Simulation summary

r2SCAN gives tetragonal HoCuAs2 (P4/nmm, no. 129) a reflectance dip wavelength of 470 nm and a reflectivity at the dip of 37 %.

In the lab, LaBO3 (Pnma) shows a volume of 12.39 Å³/atom (296 K, diffraction). r2SCAN gives orthorhombic LaBO3 (lanthanum borate) (Cmcm, no. 63) a mean atomic volume of 13 Å^3/atom.

HSE06 gives tetragonal LiCmMo2O8 (I-4, no. 82) a calculated E_gap of 4.5 eV.

r2SCAN predicts that Cs3Tl(SO4)2 (Pmn21) has a total magnetic moment per atom of 0.0 μB/atom.

r2SCAN predicts that BaNiTiS3 (Cmcm) (remark: metallic, and in good metals electrons carry most of the heat) has a ratio of bulk modulus to shear modulus of 1.66, a longitudinal speed of sound of 5.32 km/s, a transverse sound velocity of 3.07 km/s, a Debye-averaged speed of sound of 3.41 km/s, a Debye temperature of 378 K and a theoretical minimum κL of 0.88 W m⁻¹ K⁻¹.

r2SCAN predicts that tetragonal Tb2O2Te (terbium oxytelluride) (I4/mmm, no. 139) has a total magnetic moment per atom of 2.4 μB/atom.

r2SCAN+rVV10 predicts that monoclinic KAcSiSe4 (P21/m, no. 11) has a calculated smallest direct gap of 2.68 eV and a calculated band gap in the presence of spin-orbit coupling of 2.58 eV.

r2SCAN gives monoclinic MgHgS2 (Cm, no. 8) an average frequency weighted by the Mg partial VDOS of 256 cm⁻¹, an average frequency weighted by the Hg partial VDOS of 56 cm⁻¹ and an average frequency weighted by the S partial VDOS of 237 cm⁻¹.

r2SCAN gives hexagonal BaZnIn (P-6m2, no. 187) a width of the hyperbolic frequency range of 0.13 eV and an absorptive part ε2 of the interband dielectric function averaged from 800 to 2500 nm of 31.

In experiments on Cu2HgI4 (I-42m), the refractive index is 2.168 (film, at 1064 nm). r2SCAN+rVV10 shifted to the HSE06 gap gives tetragonal Cu2HgI4 (copper mercury iodide) (P-42m, no. 111) a long-wavelength refractive index of 2.44, a high-frequency dielectric constant of 5.97, a refractive index n (λ = 589 nm) of 2.69, a zero-frequency electronic birefringence Δn(0) of 0.033, a double refraction for 589 nm light of 0.082 and a direct absorption edge (α = 1 μm⁻¹) of 1.50 eV.

r2SCAN, with independent particles gives rhombohedral Sc2MgIr2Sb2 (R-3m, no. 166) a film extinction coefficient at 365 nm of 1.90 and a real part of the film's complex refractive index at 365 nm of 3.06.

r2SCAN predicts that CeIrSi3 (I4mm) has a DOS at the Fermi level of 0.33 per eV per atom.

r2SCAN predicts that MnZn2Ga (P4/mmm) has a modulus of rigidity (G) of 56 GPa and a Young's modulus E of 139 GPa.

r2SCAN gives KTP-type rubidium titanyl phosphate a G (polycrystalline average) of 55.3 GPa, a polycrystalline Young's modulus E of 138 GPa, a polycrystalline Poisson's ratio ν of 0.244, an elastic modulus C12 of 44.9 GPa, an elastic modulus C13 of 49.7 GPa and an elastic modulus C33 of 170 GPa.

r2SCAN+rVV10 predicts that hexagonal LaCeH2Cl4 (P-6m2, no. 187) has a conduction-band density-of-states effective mass of 23 mₑ, a NC (300 K) of 2.8e+21 cm^-3, an energy separation to the next conduction band of the same spin of 0.00 eV, a mdh* of 21 mₑ, a Nv at 300 K of 2.4e+21 cm^-3 and an E(VB) − E(VB−1) in the spin channel of the valence-band maximum of 0.00 eV.

r2SCAN gives SrYCu2O5 (P4/mmm) an Y 4d orbital occupancy per atom of 1.2, a mean energy of the filled yttrium 4d states measured from the valence band edge of -3.82 eV, a Cu 3d orbital occupancy per atom of 9.1, a mean energy of the filled copper 3d states measured from the valence band edge of -3.32 eV, an O 2p orbital occupancy per atom of 5.1 and a mean energy of the filled oxygen 2p states measured from the valence band edge of -3.19 eV.

r2SCAN+rVV10 predicts that LiGdTe2 (R-3m) has an electron eff. mass (ab plane) of 0.41 mₑ and an electron effective mass along c of 0.52 mₑ.

Meep, on r2SCAN gives B2 CoGa (Pm-3m, no. 221) a wire-grid polarizer extinction ratio at 193 nm of 28.3 dB and a WGP transmittance at 193 nm of 36 %.

r2SCAN+rVV10 gives a film of CaTi2O4 (001) [Cmcm] on MgWO4 (010) [P2/c] a shortest interatomic distance across the interface of 2.15 Å and an interfacial dipole shift of -0.88 eV.

PBEsol predicts that triclinic BaSrCu (P1, no. 1) has a unit cell dimension a of 4.321 Å, a b-axis length of 7.436 Å and a unit cell dimension c of 8.032 Å.

HSE06 predicts that nitrogen on the oxygen site in cubic Sr2AlNbO6 (strontium aluminum niobate) (Fm-3m, no. 225) has a charge-state transition level (+1/0) referenced to the VBM of 1.22 eV, a donor ionization energy (+1/0) of 3.30 eV, an acceptor ionization energy (0/−1) of 1.46 eV and a charge-state transition level (0/−1) under the CBM of 3.05 eV.

LAK predicts that MgTi5 (P-6m2) (at 10 GPa) has a mean density of states in a window of roughly ±0.2 eV centred on EF of 0.737 states/eV per atom.

r2SCAN+U predicts that monoclinic Cu2NiGeO5 (C2/m, no. 12) has a modulus of rigidity (G) of 49 GPa and a Young's modulus E of 129 GPa.

r2SCAN gives tetragonal LuIrSi3 (I4mm, no. 107) a bulk modulus B of 143 GPa.